Calculated properties

AlCoIrTi in F-43m | PBEsol+DMFT | Sommerfeld parameter γ: 21.444 mJ/(mol K²)
IrNiTaZn in F-43m | r²SCAN | energy above the hull (EAH): 53 meV atom⁻¹ | E_coh: 5.72 eV per atom | Fermi-level density of states: 0.07 per eV per atom | bare electronic specific heat coefficient γ: 0.68 mJ/(mol K²) | ρ_calc: 14.65 g/cm3 | formation energy per atom including spin-orbit coupling: -0.422 eV per atom
NiIn2 in Fm-3m | PBEsol+DMFT | Sommerfeld parameter γ: 3.486 mJ/(mol K²)
BaCuSe3Y in Cmcm | r²SCAN+rVV10 | phonon entropy Sph(50 K): 33.0 J/(mol K) | phonon entropy Sph(100 K): 93.6 J/(mol K) | phonon entropy Sph(200 K): 182.4 J/(mol K) | phonon entropy Sph(298 K): 238.8 J/(mol K) | phonon entropy Sph(600 K): 341.4 J/(mol K) | phonon entropy Sph(1000 K): 417.6 J/(mol K)
La-Ti-Zr-Sc-O glass (cation ratio La:Ti:Zr:Sc = 49:23:16:12) | r²SCAN+rVV10 (remark: a learned potential made the glass) | vibrational entropy at 300 K: 2.62 k_B per atom | ZPE: 61.1 meV atom⁻¹
Mo3O6W in R3 | PBEsol+DMFT | Sommerfeld parameter γ: 1.97 mJ/(mol K²)
AlCr4V(101) slab in P4/mmm, 5.5 Å slab | PBEsol+DMFT | Sommerfeld parameter γ: 18.330 mJ/(mol K²)
CoIn2Sc3 in P4/mmm | PBEsol+DMFT | Sommerfeld parameter γ: 15.036 mJ/(mol K²)
Zr2Ni2As3 in C2/m | r²SCAN | energy above the hull (EAH): 37 meV atom⁻¹ | E_coh: 5.07 eV per atom | Fermi-level density of states: 0.45 per eV per atom | bare electronic specific heat coefficient γ: 7.35 mJ/(mol K²) | ρ_calc: 7.45 g/cm3
CrPS3Se in C2/m | r²SCAN+rVV10 | isochoric heat capacity CV at T = 50 K: 27.6 J/(mol K) | isochoric heat capacity CV at T = 100 K: 67.2 J/(mol K) | isochoric heat capacity CV at T = 200 K: 111.0 J/(mol K) | isochoric heat capacity CV at T = 298 K: 128.4 J/(mol K) | isochoric heat capacity CV at T = 600 K: 143.4 J/(mol K) | isochoric heat capacity CV at T = 1000 K: 147.6 J/(mol K)
Cl6CrRb3 in R-3c | r²SCAN+U+rVV10 | isochoric heat capacity CV at T = 50 K: 100 J/(mol K) | isochoric heat capacity CV at T = 100 K: 174 J/(mol K) | isochoric heat capacity CV at T = 200 K: 223 J/(mol K) | isochoric heat capacity CV at T = 298 K: 237 J/(mol K) | isochoric heat capacity CV at T = 600 K: 246 J/(mol K) | isochoric heat capacity CV at T = 1000 K: 248 J/(mol K)
delta-MoN in P63mc | PBEsol+DMFT | Sommerfeld parameter γ: 1.842 mJ/(mol K²)
C2CoLa2 in I4/mmm | PBEsol+DMFT | Sommerfeld parameter γ: 37.620 mJ/(mol K²)
AgTi2Zr3 in P4/mmm | PBEsol+DMFT | Sommerfeld parameter γ: 20.820 mJ/(mol K²)
Br7Pu2Rb2 in Cmmm | r²SCAN+U | energy above the hull (EAH): 20 meV atom⁻¹ | Fermi-level density of states: 0.80 per eV per atom | bare electronic specific heat coefficient γ: 20.8 mJ/(mol K²) | ρ_calc: 4.86 g/cm3 | total DOS at the Fermi energy calculated with SOC: 0.88 per eV per atom
orthorhombic perovskite NiO3Tm | r²SCAN+U | energy above the hull (EAH): 0.0 meV atom⁻¹ | Fermi-level density of states: 0.13 per eV per atom | bare electronic specific heat coefficient γ: 1.45 mJ/(mol K²) | ρ_calc: 8.90 g/cm3 | total moment (4f moments not included): 1 μB per formula unit
KAg2IrF8 in P2/m | r²SCAN | energy above the hull (EAH): 51 meV atom⁻¹ | E_coh: 3.49 eV per atom | Fermi-level density of states: 0.13 per eV per atom | bare electronic specific heat coefficient γ: 3.7 mJ/(mol K²) | ρ_calc: 5.57 g/cm3 | formation energy per atom including spin-orbit coupling: -1.775 eV per atom
L10 PdPt | PBEsol+DMFT | Sommerfeld parameter γ: 5.718 mJ/(mol K²)
Hg4NaPd3Tl in P6/mmm, element: Na | a learned potential, harmonic, on a structure that the potential relaxed and DFT didn't | first phononic band gap edge ratio from a machine-learned interatomic potential (upper/lower, 1 when there is no gap): 1 | ZPE (MLIP): 17.8 meV atom⁻¹ | vibrational entropy at 298 K from a machine-learning potential: 439.2 J/(mol K) | Na phonon band center (MLIP): 89 cm⁻¹ | √⟨u²⟩ per Cartesian direction for Na at T = 298 K (machine-learned force field): 0.228 angstrom
CuGaSe4Sn in I-4 | r²SCAN+rVV10 | isochoric heat capacity CV at T = 50 K: 64.4 J/(mol K) | isochoric heat capacity CV at T = 100 K: 119.0 J/(mol K) | isochoric heat capacity CV at T = 200 K: 156.1 J/(mol K) | isochoric heat capacity CV at T = 298 K: 165.9 J/(mol K) | isochoric heat capacity CV at T = 600 K: 172.2 J/(mol K) | isochoric heat capacity CV at T = 1000 K: 173.6 J/(mol K)
LaNiRhAsP in P4/nmm | r²SCAN | energy above the hull (EAH): 86 meV atom⁻¹ | E_coh: 5.13 eV per atom | Fermi-level density of states: 0.31 per eV per atom | bare electronic specific heat coefficient γ: 3.65 mJ/(mol K²) | ρ_calc: 8.03 g/cm3
PdTe2 in P-3m1, +1.5% biaxial strain in the (10-10) plane | PBEsol+DMFT | Sommerfeld parameter γ: 3.462 mJ/(mol K²); vs measured: PdTe2 (P-3m1): Sommerfeld coefficient 6 mJ/(mol K²) (from 0.4 to 3 K, from the normal state's heat capacity, on a single crystal)
CaCuIn in P-62m | r²SCAN | energy above the hull (EAH): 69 meV atom⁻¹ | E_coh: 3.12 eV per atom | Fermi-level density of states: 0.53 per eV per atom | bare electronic specific heat coefficient γ: 3.75 mJ/(mol K²) | ρ_calc: 5.50 g/cm3
MgCdSe2 in P-4m2 | r²SCAN+rVV10, harmonic, at constant volume | harmonic heat capacity at 298 K by r2SCAN: 94.0 J/(mol K)
ErRhSn in P-62m | r²SCAN | isochoric heat capacity CV at T = 50 K: 33.3 J/(mol K) | isochoric heat capacity CV at T = 100 K: 58.8 J/(mol K) | isochoric heat capacity CV at T = 200 K: 70.2 J/(mol K) | isochoric heat capacity CV at T = 298 K: 72.6 J/(mol K) | isochoric heat capacity CV at T = 600 K: 74.4 J/(mol K) | isochoric heat capacity CV at T = 1000 K: 74.7 J/(mol K)
Ag3BiCd2O6 in C2/m | r²SCAN | phonon entropy Sph(50 K): 58 J/(mol K) | phonon entropy Sph(100 K): 134 J/(mol K) | phonon entropy Sph(200 K): 258 J/(mol K) | phonon entropy Sph(298 K): 353 J/(mol K) | phonon entropy Sph(600 K): 542 J/(mol K) | phonon entropy Sph(1000 K): 691 J/(mol K)
Ir3Ni in Pmmm | PBEsol+DMFT | Sommerfeld parameter γ: 11.540 mJ/(mol K²)
O3RuSr in I4/mcm, under 1.5 GPa pressure | PBEsol+DMFT | Sommerfeld parameter γ: 38.185 mJ/(mol K²); vs measured: O3RuSr (Pnma) at ambient pressure: Sommerfeld coefficient 33 mJ/(mol K²)
Al2NiSr in Cmcm | PBEsol+DMFT | Sommerfeld parameter γ: 4.756 mJ/(mol K²)
Ba4CeO12Rh3 in C2/m | r²SCAN | energy above the hull (EAH): 0.0 meV atom⁻¹ | E_coh: 5.41 eV per atom | Fermi-level density of states: 0.31 per eV per atom | bare electronic specific heat coefficient γ: 14.8 mJ/(mol K²) | ρ_calc: 6.78 g/cm3
Ca3N6Nb2Ta in C2/m | r²SCAN | energy above the hull (EAH): 28 meV atom⁻¹ | E_coh: 6.05 eV per atom | Fermi-level density of states: 0.38 per eV per atom | bare electronic specific heat coefficient γ: 10.8 mJ/(mol K²) | ρ_calc: 6.54 g/cm3 | formation energy per atom including spin-orbit coupling: -1.398 eV per atom
BaGe2HgO6 in P-1 | PET-MAD, harmonic, on a structure that the potential relaxed and DFT didn't | first phononic band gap edge ratio from a machine-learned interatomic potential (upper/lower, 1 when there is no gap): 1.02 | ZPE (MLIP): 63.8 meV atom⁻¹ | vibrational entropy at 298 K from a machine-learning potential: 241 J/(mol K)